Simulation summary

formula & symmetry & case & method & volume per atom [Å³ per atom] & experiment \\
\hline
Al$_{2}$MgO$_{4}$ spinel & - & (110) biaxial strain, ε = -2% & rigid-ion Morse (force field) & 9 & unstrained Al2MgO4 (Fd-3m): volume = 9.45 Å³/atom (diffraction) \\
AmLi$_{2}$F$_{6}$ & P$\bar{3}$1m & - & DFT-r2SCAN & 12 & - \\
Ta$_{3}$B$_{4}$ & Immm & (001) biaxial strain, ε = -1.2% & SCAN+rVV10 & 10 & unstrained Ta3B4 (Immm): volume = 10.30 Å³/atom (diffraction) \\
Mn$_{4}$YBaP$_{4}$ & P4/mmm & 6 GPa & DFT-PBEsol & 15 & - \\
Pb$_{5}$SnSe$_{6}$ & P$\bar{3}$1m & - & GFN1-xTB (tight binding) & 25 & - \\
CoPa$_{2}$C$_{2}$ & I4/mmm & - & DFT-r2SCAN & 15 & - \\
Na2BrI & P4/mmm & - & r2SCAN0 & 30 & - \\
Sn$_{2}$NiCu$_{4}$Ag & Pm & (010) biaxial strain, ε = +1% & WC & 15 & - \\